Simulation summary

DFT-r2SCAN predicts that tetragonal MnFeRhGa (space group P-4m2) has an iron site moment of 2.48 μ_B and a rhodium site moment of 0.05 μ_B. r2SCAN+rVV10 shifted to the HSE06 gap gives tetragonal barium triselenide (space group P-421m) a static index of refraction (electronic only) of 2.71, an ε∞ of 7.35, a n(589 nm) of 3.05, a long-wavelength birefringence of 0.085, a refractive-index anisotropy at 589 nm of 0.150 and an absorption threshold for vertical transitions at α = 1 μm⁻¹ of 2.16 eV. DFT-r2SCAN gives a (100) slab of L21 Ni2NbSn (top layer half a layer of Ni, then NbSn) a specific surface energy of 1.93 J/m². r2SCAN+rVV10 gives cadmium oxide (100) [Fm-3m] deposited on InGaN2(010) [Pmc21] [wurtzite (10-10)] a work of interfacial separation of 1.43 J/m², a shortest nearest-neighbour distance across the interface of 2.21 Å and an interfacial dipole of -1.09 eV. DFT-r2SCAN gives tetragonal Ba2MgAu4Si3 (space group P-4m2) a dNN(Au–Si) of 2.59 Å, a dNN(Mg–Au) of 2.67 Å and a dNN(Ba–Au) of 3.44 Å. r2SCAN+rVV10 predicts that monoclinic K2Na3GaBr6 (space group C2/m) has an energy offset between the first and second valence bands of 1.16 eV. HSE06 + spin-orbit coupling gives holes in 1:2 ordered perovskite barium calcium tantalate a 600 K Seebeck coefficient when doped to 1e+18 carriers per cubic centimeter of 809 μV/K, a 600 K Seebeck coefficient when doped to 1e+19 carriers per cubic centimeter of 611 μV/K, a 600 K Seebeck coefficient when doped to 1e+20 carriers per cubic centimeter of 413 μV/K and a 600 K Seebeck coefficient when doped to 1e+21 carriers per cubic centimeter of 214 μV/K. DFT-r2SCAN gives Zn substituting for Pd (site 2 of 4) in MgHf2Pd9 (space group P4/mmm) (1 in 18) a length of lattice vector c of 11.99 Å, a mean dopant–neighbour distance over the 12 closest atoms of 2.824 Å and a change in average atomic volume of -0.001 %. DFT-PBEsol gives alpha-Ga2O3 (space group R-3c) (+2.4% biaxial strain in the (10-10) plane) a cell volume per atom of 10.0 A^3/atom. In the lab, unstrained Ga2O3 (C2/m) shows a volume of 10.44 Å³/atom (273 K, diffraction). DFT-r2SCAN gives monoclinic Cu11Ga9 (space group P2/m) an electronic DOS at the Fermi energy of 0.21 per eV per atom. DFT-HSE06 gives rhombohedral Mn3GeCl8 (space group R-3m) a calculated lowest direct bandgap of 4.48 eV. DFT-r2SCAN gives triclinic Hf7SiO16 (space group P-1) an elastic constant C44 of 62.8 GPa, an elastic constant C55 of 91.8 GPa, an elastic constant C66 of 120 GPa, an elastic constant C14 of -11.6 GPa, an elastic constant C15 of 8.8 GPa and an elastic constant C16 of 23.2 GPa. HSE06 + spin-orbit coupling gives holes in thortveitite-type scandium disilicate a 600 K Seebeck coefficient when doped to 1e+18 carriers per cubic centimeter of 809 μV/K, a 600 K Seebeck coefficient when doped to 1e+19 carriers per cubic centimeter of 610 μV/K, a 600 K Seebeck coefficient when doped to 1e+20 carriers per cubic centimeter of 413 μV/K and a 600 K Seebeck coefficient when doped to 1e+21 carriers per cubic centimeter of 223 μV/K. r2SCAN+rVV10 predicts that monoclinic CsSrTaS4 (space group P21/m) has a magnitude of CQ(Sr) of 29.8 MHz, a highest ν_NQR(Sr) of 4.90 MHz, a Vzz(Ta) of -9.43 ×10²¹ V/m², a quadrupole asymmetry parameter for tantalum of 0.53, a magnitude of CQ(Ta) of 723 MHz and a highest ν_NQR(Ta) of 150 MHz. r2SCAN and HSE06 predicts that rhombohedral Cr3RhS6 (space group R-3) has a maximum polar-mode LO frequency ωLO of 385 cm-1. HSE06 + spin-orbit coupling gives BaCa2Te3 (space group P-3m1) a S_undoped(900 K) of -266 μV/K.